DFT results

r²SCAN run on W2Be3Si (P63/mmc) finished: formation energy = -0.29 eV per atom
WC run on monoclinic AuAlS2 (C2/c) (remark: doubtful: it includes the strain energy of another functional's geometry) finished: formation energy = -0.72 eV per atom
MS-PBEl run on tetragonal NbTiPd2Cu2Al2 (P-4m2) finished: formation energy = -0.51 eV per atom
WC run on rhombohedral BaZrNi2Sb2 (R3m) (remark: doubtful: it includes the strain energy of another functional's geometry) finished: formation energy = -0.69 eV per atom
PBEsol run on VCoCd2 (P4/mmm) finished: formation energy = 0.41 eV per atom
r2SCAN+rVV10 run on tetragonal MgCd4Te5 (I-4) finished: formation energy = -0.62 eV per atom
r²SCAN run on rhombohedral La3Y5S8 (R-3m) finished: formation energy = -2.32 eV per atom
PET-OMat-S (machine-learned potential) run on rhombohedral BeCd4S2Se3 (R3m) finished: formation energy = -0.57 eV per atom
MACE-MPA-0+D3(BJ) (machine-learned potential) run on tetragonal Cs4Sr4AsPBi2 (I4mm) finished: formation energy = -0.74 eV per atom
HSE06 run on tetragonal CoPtCu2Al4 (P4mm) (remark: doubtful: it includes the strain energy of another functional's geometry) finished: formation energy = -0.51 eV per atom
r²SCAN run on cubic Ho3Cu3Sb4 (I-43d) finished: formation energy = -0.82 eV per atom
r²SCAN run on Ta5RuPt4 (P4/mmm) finished: formation energy = -0.59 eV per atom
r²SCAN run on tetragonal Hf4GaSb (P4/mcc) finished: formation energy = -0.47 eV per atom
TM run on monoclinic La5ScSb6 (C2/m) (remark: doubtful: it includes the strain energy of another functional's geometry) finished: formation energy = -1.21 eV per atom
r2SCAN+U run on Ni3TeO6 (R3) finished: formation energy = -1.26 eV per atom [lab value: formation enthalpy = -1265 kJ/mol (powder, 298 K, transpiration vapour pressure)]
B3LYP run on Gd5Si3 (P63/mcm) finished: formation energy = -0.66 eV per atom
PET-OMat-S (machine-learned potential) run on orthorhombic CdHg3S3Te (Pmn2_1) finished: formation energy = -0.24 eV per atom
HSE06 run on beta-CdTeO3 (Pnma) finished: formation energy = -1.09 eV per atom [lab value: CdTeO3 (amorphous): formation enthalpy = -618 kJ/mol]
LDA run on monoclinic In2Po5 (C2/m) finished: formation energy = -0.12 eV per atom
r2SCAN+rVV10 run on Ti2AuAg3 (P4mm) finished: formation energy = -0.10 eV per atom
r2SCAN+rVV10 run on tetragonal NiBSb2 (I4/mmm) finished: formation energy = 0.11 eV per atom
revPBE run on half-Heusler HoNiSb finished: formation energy = -0.88 eV per atom
mBEEF run on Ca4Zr3O10 (I4/mmm) finished: formation energy = -3.41 eV per atom
r²SCAN run on trigonal Ca3LaAl8 (P3m1) finished: formation energy = -0.39 eV per atom